1. TiCo4Ga5 in P4/mmm: r²SCAN formation energy relative to the convex hull 80 meV per atom, crystal binding energy relative to isolated atoms 4.02 eV atom⁻¹, Fermi-level density of states 0.45 per eV per atom, γ_bare 10.6 mJ/(mol K²), crystallographic density Dx 8.45 g/cm^3
2. hexagonal AlMn₃Zr₂ in P6₃/mmc: r²SCAN crystal binding energy relative to isolated atoms 4.40 eV atom⁻¹, Fermi-level density of states 0.72 per eV per atom, γ_bare 10.14 mJ/(mol K²), crystallographic density Dx 6.13 g/cm^3
3. orthorhombic IrTi₃N in Imma: r²SCAN formation energy relative to the convex hull 0.0 meV per atom, crystal binding energy relative to isolated atoms 6.50 eV atom⁻¹, Fermi-level density of states 0.34 per eV per atom, γ_bare 4.05 mJ/(mol K²), crystallographic density Dx 8.56 g/cm^3, E_form (SOC) -1.311 eV atom⁻¹
4. monoclinic NiCo₃S₈ in C2/m: PBEsol+DMFT coefficient of the T-linear term in the electronic heat capacity 17.93 mJ/(mol K²)
5. monoclinic RhNi₂Mg₂O₆ in C2/m: r2SCAN+U formation energy relative to the convex hull 88 meV per atom, Fermi-level density of states 0.42 per eV per atom, γ_bare 10.9 mJ/(mol K²), crystallographic density Dx 5.51 g/cm^3
6. alpha-magnesium sulfate (MgSO4), 5 GPa: PET-OMAD-S (machine-learned potential) lowest zone-centre optic mode frequency (negative when imaginary) 152.9 cm-1, average linear thermal expansion coefficient at 300 K 9.651 10⁻⁶/K, macroscopic Grüneisen parameter at 300 K 1.049, Cp at 300 K 95.04 J/(mol K), entropy at 298.15 K 83.70 J/(mol K); vs expt.: MgSO4 (Cmcm) at ambient pressure: linear thermal expansion coefficient = 12.5 10⁻⁶/K (300 K, neutron powder diffraction); MgSO4 (orthorhombic) at ambient pressure: standard entropy = 91.6 J/(mol K) (298 K); MgSO4 (phase not stated) at ambient pressure: heat capacity = 23.06 cal/(mol K) (298 K)
7. cubic AlAuHf in F4̄3m: PET-OMAD-S (machine-learned potential) lowest zone-centre optic mode frequency (negative when imaginary) 162.2 cm-1, average linear thermal expansion coefficient at 300 K 5.085 10⁻⁶/K, macroscopic Grüneisen parameter at 300 K 1.067, Cp at 300 K 70.41 J/(mol K), entropy at 298.15 K 101.43 J/(mol K)
8. BaTiSeS2 in C2221: r²SCAN formation energy relative to the convex hull 9 meV per atom, crystal binding energy relative to isolated atoms 4.91 eV atom⁻¹, Fermi-level density of states 0.012 per eV per atom, γ_bare 0.15 mJ/(mol K²), crystallographic density Dx 4.47 g/cm^3
9. tetragonal AuCoSr₂N in P4/mmm: PBEsol+DMFT coefficient of the T-linear term in the electronic heat capacity 15.555 mJ/(mol K²)
10. amorphous Si68Ca26Mg6 oxide: r2SCAN+rVV10 (remark: a learned potential made the glass) vibrational entropy (300 K) 1.92 k_B per atom, zero-point energy (ZPE) 93.3 meV per atom
11. CsMgSb in P4/nmm: r2SCAN+rVV10 vibrational entropy at 50 K 25.5 J/(mol K), vibrational entropy at 100 K 58.5 J/(mol K), vibrational entropy at 200 K 102.9 J/(mol K), vibrational entropy at 298 K 131.4 J/(mol K), vibrational entropy at 600 K 182.7 J/(mol K), vibrational entropy at 1000 K 220.5 J/(mol K)
12. MgTiZn4 in Pmmm: r²SCAN formation energy relative to the convex hull 50 meV per atom, crystal binding energy relative to isolated atoms 2.23 eV atom⁻¹, Fermi-level density of states 0.30 per eV per atom, γ_bare 4.20 mJ/(mol K²), crystallographic density Dx 5.93 g/cm^3
13. orthorhombic IrCuSiS₄ in Imma: r²SCAN molar heat capacity at constant volume at 50 K 22.4 J/(mol K), molar heat capacity at constant volume at 100 K 65.8 J/(mol K), molar heat capacity at constant volume at 200 K 125.3 J/(mol K), molar heat capacity at constant volume at 298 K 149.1 J/(mol K), molar heat capacity at constant volume at 600 K 167.3 J/(mol K), molar heat capacity at constant volume at 1000 K 172.2 J/(mol K)
14. hexagonal Ru₃TmB₂ in P6/mmm: r²SCAN formation energy relative to the convex hull 28 meV per atom, Fermi-level density of states 0.59 per eV per atom, γ_bare 8.34 mJ/(mol K²), crystallographic density Dx 10.61 g/cm^3
15. TaVGe in P-62m: PBEsol+DMFT coefficient of the T-linear term in the electronic heat capacity 17.190 mJ/(mol K²)
16. C8H8Cl2N4Zn in Ccce: r2SCAN+rVV10 vibrational entropy at 50 K 32 J/(mol K), vibrational entropy at 100 K 97 J/(mol K), vibrational entropy at 200 K 202 J/(mol K), vibrational entropy at 298 K 288 J/(mol K), vibrational entropy at 600 K 501 J/(mol K), vibrational entropy at 1000 K 718 J/(mol K)